DFT (r2SCAN) run on GaZn2Au6Hf3 (Immm) finished: density of states within about 0.4 eV of the Fermi level = 0.309 states/eV per atom
DFT (r2SCAN) run on Nb2.25Ti0.75B4 (Immm), randomly substituted solid solution finished: volume = 10.3 Å³ per atom
HSE06 with spin–orbit coupling run on BiTl3Cl6 (P4_2/m), electron carriers finished: highest power factor over relaxation time (300 K) = 5.4 ×10¹⁰ W/(m K² s), highest power factor over relaxation time (600 K) = 11 ×10¹⁰ W/(m K² s), highest power factor over relaxation time (900 K) = 15 ×10¹⁰ W/(m K² s)
DFT (r2SCAN) run on LaZrNi8B2 (P6/mmm), neutral La-on-Ni antisite (6-fold site), 36-atom cell, from the pure elements finished: defect formation energy = 1.44 eV
r²SCAN+D3(BJ) run on NaLa2C3O9F (P-6m2) finished: lowest optical phonon at the zone centre (negative if imaginary) = 54.54 cm⁻¹, mean electronic relative permittivity = 2.986, long-wavelength refractive index (mean over directions) = 1.728, birefringence (extraordinary less ordinary index) = -0.182
DFT (r2SCAN) run on IrSrO4 (Pbcm) (remark: may be too low, without LO-TO splitting) finished: highest phonon frequency = 765 cm-1
hybrid DFT (HSE06) run on 1T-NbS2 (P-3m1) finished: theoretical band gap = 0.00 eV [expt.: NbS2 (P63/mmc): band gap 0 eV (a metal, no gap)]
mBEEF run on NbFePtPd (I-4m2) finished: theoretical band gap = 0.00 eV